compound; symmetry; functional; estimated energy of the first Ce³⁺ 4f–5d absorption band [eV]
Ca2AlO3Br; P4/nmm; PBEsol ΔSCF, scaled to measurement; 3.36
YLiH4; Pban, orthorhombic; r²SCAN+U ΔSCF, scaled to measurement; 1.78